First-principles data

Calculations on tetragonal YTiNi (space group P4/nmm) with DFT (r2SCAN) yield a volume per atom of 19.4 Å^3/atom.
Calculations on CsRb2InBr3Cl (space group Pm) with hybrid DFT (HSE06) yield a volume per atom of 42.0 Å^3/atom.
With r2SCAN-L, we obtain for tetragonal Zr₂NbPd (space group P4/mmm) a volume per atom of 19.5 Å^3/atom.
With DFT (r2SCAN), we obtain for hexagonal yttrium disilicide (space group P6/mmm) a volume per atom of 19.1 Å^3/atom. Measurements on YSi2 (P6/mmm) find a volume of 17.71 Å³/atom (diffraction).
With DFT (r2SCAN), we obtain for rhombohedral Zn₂TiSnO₆ (space group R3) a volume per atom of 10.8 Å^3/atom.
With DFT (r2SCAN), we obtain for triclinic CsRb₃As₄H₄ (space group P1) a volume per atom of 27.2 Å^3/atom.
With DFT (r2SCAN), we obtain for Au3Cd (space group I4/mmm) a volume per atom of 18.1 Å^3/atom. In experiments on Au3Cd (P4/mmm), the volume is 17.46 Å³/atom (diffraction).
With r2SCAN+rVV10, we obtain for orthorhombic NaSr₂Cd₂Sb₃ (space group Pnma) a volume per atom of 30.4 Å^3/atom.